First-principles data

LuCoC2 in Amm2, orthorhombic; r2SCAN+rVV10; sound velocity, longitudinal 5.97 km s⁻¹; speed of sound (shear) 3.41 km s⁻¹; Debye temperature θD 499 K; vs experimental value: Debye temperature 444 K (orthorhombic CeNiC2-type, calorimetric, low temperature specific heat)
tetragonal silver gallium sulfide; RPBE; sound velocity, longitudinal 4.26 km s⁻¹; speed of sound (shear) 2.18 km s⁻¹; Debye temperature θD 253 K; vs experimental value: Debye temperature 255 K (single crystal)